First-principles data

When PdSnF6 (P-31c) is calculated with r²SCAN, the highest phonon frequency ω_max is 618 cm-1, the centroid of the phonon DOS is 275 cm-1, the first-moment Debye temperature is 527 K, the width of the largest phonon bandgap is 114 cm-1, the ZPE is 51.1 meV per atom and the isochoric specific heat capacity (298 K) is 0.494 kJ/(kg K). We ran r²SCAN on LaNiIn4 (Cmcm) and found that its highest phonon frequency ω_max is 217 cm-1, its centroid of the phonon DOS is 111 cm-1, its first-moment Debye temperature is 214 K, its width of the largest phonon bandgap is 13 cm-1, its ZPE is 20.7 meV per atom and its isochoric specific heat capacity (298 K) is 0.222 kJ/(kg K). When CrPt₂Se₆ (C2/m) is calculated with r2SCAN+rVV10, the highest phonon frequency ω_max is 256 cm-1, the centroid of the phonon DOS is 161 cm-1, the first-moment Debye temperature is 309 K, the width of the largest phonon bandgap is 9 cm-1, the ZPE is 29.9 meV per atom and the isochoric specific heat capacity (298 K) is 0.232 kJ/(kg K). When BaS₄Sr₃ (Cmmm) is calculated with r2SCAN+rVV10, the highest phonon frequency ω_max is 286 cm-1, the maximum ωLO(Γ) is 286 cm-1, the centroid of the phonon DOS is 154 cm-1, the first-moment Debye temperature is 296 K, the width of the largest phonon bandgap is 0 cm-1 and the ZPE is 28.7 meV per atom. We ran r²SCAN on Ba₂HfO₆Ti (P4mm) and found that its highest phonon frequency ω_max is 802 cm-1, its centroid of the phonon DOS is 301 cm-1, its first-moment Debye temperature is 578 K, its width of the largest phonon bandgap is 69 cm-1, its ZPE is 56.0 meV per atom and its isochoric specific heat capacity (298 K) is 0.342 kJ/(kg K). When SiTe₂ (silicon ditelluride) (I-42d) is calculated with r2SCAN+rVV10, the highest phonon frequency ω_max is 415 cm-1, the maximum ωLO(Γ) is 387 cm-1, the centroid of the phonon DOS is 171 cm-1, the first-moment Debye temperature is 327 K, the width of the largest phonon bandgap is 139 cm-1 and the ZPE is 31.7 meV per atom. We ran r2SCAN+rVV10 on As₂S₄Sn₃Te₂ (R-3m) (remark: has imaginary modes; may be too low, without LO-TO splitting) and found that its highest phonon frequency ω_max is 240 cm-1. We ran r²SCAN on GeInO₃ (P-31m) and found that its highest phonon frequency ω_max is 773 cm-1, its centroid of the phonon DOS is 358 cm-1, its first-moment Debye temperature is 687 K, its width of the largest phonon bandgap is 150 cm-1, its ZPE is 66.6 meV per atom and its isochoric specific heat capacity (298 K) is 0.404 kJ/(kg K). When L10 iron platinum (P4/mmm) is calculated with r²SCAN, the highest phonon frequency ω_max is 264 cm-1, the centroid of the phonon DOS is 151 cm-1, the first-moment Debye temperature is 290 K, the width of the largest phonon bandgap is 0 cm-1, the ZPE is 28.1 meV per atom and the isochoric specific heat capacity (298 K) is 0.189 kJ/(kg K). Measurements on FePt (L1_0, P4/mmm) find a Debye temperature of 340 K (correlated Debye model). We ran r²SCAN on tetragonal Ba2YCu3O6 (P4/mmm) (remark: may be too low, without LO-TO splitting) and found that its highest phonon frequency ω_max is 639 cm-1. We ran r2SCAN+rVV10 on BaMgS₂ (Pmmn) and found that its highest phonon frequency ω_max is 390 cm-1, its maximum ωLO(Γ) is 390 cm-1, its centroid of the phonon DOS is 189 cm-1, its first-moment Debye temperature is 363 K, its width of the largest phonon bandgap is 0 cm-1 and its ZPE is 35.2 meV per atom. When SrScRuO6 (P312) is calculated with r²SCAN (remark: may be too low, without LO-TO splitting), the highest phonon frequency ω_max is 723 cm-1. When Cr₂O₅V (I4₁/amd) is calculated with r2SCAN+U, the highest phonon frequency ω_max is 885 cm-1, the centroid of the phonon DOS is 407 cm-1, the first-moment Debye temperature is 782 K, the width of the largest phonon bandgap is 136 cm-1, the ZPE is 75.8 meV per atom and the isochoric specific heat capacity (298 K) is 0.613 kJ/(kg K). We ran r²SCAN on Na3RhH6 (Pnma) and found that its highest phonon frequency ω_max is 2007 cm-1, its centroid of the phonon DOS is 695 cm-1, its first-moment Debye temperature is 1334 K, its width of the largest phonon bandgap is 504 cm-1, its ZPE is 129.3 meV per atom and its isochoric specific heat capacity (298 K) is 0.779 kJ/(kg K). When Ho₂O₁₄S₂Te₂Zn (P-1) is calculated with r²SCAN, the highest phonon frequency ω_max is 1228 cm-1, the maximum ωLO(Γ) is 1228 cm-1, the centroid of the phonon DOS is 424 cm-1, the first-moment Debye temperature is 813 K, the width of the largest phonon bandgap is 202 cm-1 and the ZPE is 78.8 meV per atom. We ran r²SCAN on Pb(OH)Cl (Pnma) and found that its highest phonon frequency ω_max is 3752 cm-1, its maximum ωLO(Γ) is 3752 cm-1, its centroid of the phonon DOS is 533 cm-1, its first-moment Debye temperature is 1022 K, its width of the largest phonon bandgap is 3047 cm-1 and its ZPE is 99.1 meV per atom. When AgAuBaS₂ (Cmme) is calculated with r²SCAN, the highest phonon frequency ω_max is 350 cm-1, the maximum ωLO(Γ) is 346 cm-1, the centroid of the phonon DOS is 124 cm-1, the first-moment Debye temperature is 238 K, the width of the largest phonon bandgap is 84 cm-1 and the ZPE is 23.1 meV per atom. When BaCu₄FeLa₄O₁₃ (P4/m) is calculated with r2SCAN+U (remark: may be too low, without LO-TO splitting), the highest phonon frequency ω_max is 711 cm-1. We ran r2SCAN+rVV10 on Ag₃NbS₄ (P-43m) and found that its highest phonon frequency ω_max is 397 cm-1, its maximum ωLO(Γ) is 397 cm-1, its centroid of the phonon DOS is 189 cm-1, its first-moment Debye temperature is 363 K, its width of the largest phonon bandgap is 108 cm-1 and its ZPE is 35.2 meV per atom. We ran r²SCAN on anatase hafnium dioxide (I4₁/amd) and found that its highest phonon frequency ω_max is 807 cm-1, its maximum ωLO(Γ) is 772 cm-1, its centroid of the phonon DOS is 356 cm-1, its first-moment Debye temperature is 684 K, its width of the largest phonon bandgap is 0 cm-1 and its ZPE is 66.3 meV per atom. Experimentally, HfO2 (P21/c) has a Debye temperature of 484 K (polycrystal, from elastic constants, from sonic-resonance elastic moduli). When B₄CaO₁₂Sc₃ (R32) is calculated with r²SCAN (remark: may be too low, without LO-TO splitting), the highest phonon frequency ω_max is 1281 cm-1. When Ge₂S₃ (Pnma) is calculated with r2SCAN+rVV10, the highest phonon frequency ω_max is 370 cm-1, the maximum ωLO(Γ) is 369 cm-1, the centroid of the phonon DOS is 211 cm-1, the first-moment Debye temperature is 405 K, the width of the largest phonon bandgap is 0 cm-1 and the ZPE is 39.2 meV per atom. We ran r²SCAN on Al₄C₄Th (I4/m) (remark: has imaginary modes; may be too low, without LO-TO splitting) and found that its highest phonon frequency ω_max is 821 cm-1. We ran r²SCAN on AgF₆Pt (C2/c) (remark: has imaginary modes; may be too low, without LO-TO splitting) and found that its highest phonon frequency ω_max is 595 cm-1. We ran r²SCAN on CsO₈P₂Sb (P-3) and found that its highest phonon frequency ω_max is 1281 cm-1, its maximum ωLO(Γ) is 1281 cm-1, its centroid of the phonon DOS is 474 cm-1, its first-moment Debye temperature is 909 K, its width of the largest phonon bandgap is 256 cm-1 and its ZPE is 88.1 meV per atom. We ran r²SCAN on Ag₂F₇Mg₂ (Fd-3m) (remark: has imaginary modes; may be too low, without LO-TO splitting) and found that its highest phonon frequency ω_max is 537 cm-1. When chalcopyrite copper iron disulfide is calculated with r²SCAN, the highest phonon frequency ω_max is 380 cm-1, the maximum ωLO(Γ) is 380 cm-1, the centroid of the phonon DOS is 214 cm-1, the first-moment Debye temperature is 410 K, the width of the largest phonon bandgap is 64 cm-1 and the ZPE is 39.7 meV per atom. Experimentally, it has a Debye temperature of 319 K (tetragonal chalcopyrite, ceramic, 300 K, from elastic constants, derived from ultrasonic sound velocities). When NaS₇SiY₃ (P6₃) is calculated with r²SCAN, the highest phonon frequency ω_max is 567 cm-1, the maximum ωLO(Γ) is 567 cm-1, the centroid of the phonon DOS is 230 cm-1, the first-moment Debye temperature is 440 K, the width of the largest phonon bandgap is 95 cm-1 and the ZPE is 42.7 meV per atom. When GeP (R-3m) is calculated with r2SCAN+rVV10 (remark: may be too low, without LO-TO splitting), the highest phonon frequency ω_max is 397 cm-1. When RuSb (Pnma) is calculated with r²SCAN, the highest phonon frequency ω_max is 239 cm-1, the centroid of the phonon DOS is 151 cm-1, the first-moment Debye temperature is 290 K, the width of the largest phonon bandgap is 0 cm-1, the ZPE is 28.1 meV per atom and the isochoric specific heat capacity (298 K) is 0.213 kJ/(kg K). As measured, it has a Debye temperature of 212 K (calorimetric). We ran r²SCAN on LaO₆Y₃ (Ia-3) and found that its highest phonon frequency ω_max is 605 cm-1, its maximum ωLO(Γ) is 605 cm-1, its centroid of the phonon DOS is 300 cm-1, its first-moment Debye temperature is 576 K, its width of the largest phonon bandgap is 26 cm-1 and its ZPE is 55.9 meV per atom. When MoSi2-type PdZr₂ is calculated with r²SCAN, the highest phonon frequency ω_max is 229 cm-1, the centroid of the phonon DOS is 132 cm-1, the first-moment Debye temperature is 254 K, the width of the largest phonon bandgap is 0 cm-1, the ZPE is 24.6 meV per atom and the isochoric specific heat capacity (298 K) is 0.249 kJ/(kg K).